monoclinic Br1 I2 P1 Zn3 (Pm) by r2SCAN+rVV10 -> electron DOS effective mass 0.23 m₀, conduction-band effective DOS at 300 K 2.7e+18 per cm³, CB1–CB2 separation 0.85 eV, effective hole mass 0.56 m₀, hole DOS mass m_dh 1.3 m₀, N_v at 300 K 3.5e+19 per cm³
atokite (Pd3Sn) by LDA -> average volume per atom 15 Å3/atom; vs experiment: volume = 15.71 Å³/atom (diffraction)
triclinic C4H5F3O3 (P-1), at p = 6 GPa by HSE06+BSE -> binding energy E_b of the lowest-energy direct exciton 3.597 eV, optical gap (lowest bright exciton) 5.513 eV, n(589 nm) with excitonic effects 1.646
tetragonal Al4 Ba1 (I4/mmm) by r2SCAN -> bulk modulus 54 GPa